Simulation summary

CuFeS2 in Pna21, orthorhombic | r2SCAN | largest site-resolved magnetic moment 3.35 μ_B | μ0M 0.00 T | magnetic energy difference ΔE = E_other − EFM (lowest-energy other order) -417 meV per magnetic atom [experiment: CuFeS2 (chalcopyrite, tetragonal, I-42d): ordered moment 3.23 μB (for Fe, 300 K, powder neutron diffraction)]
Al2Co4TaTi in P4/mmm, tetragonal | r2SCAN | ρ_calc 8.53 g/cm^3 | atomisation energy per atom 5.39 eV atom⁻¹ | N(EF) 0.335 per eV per atom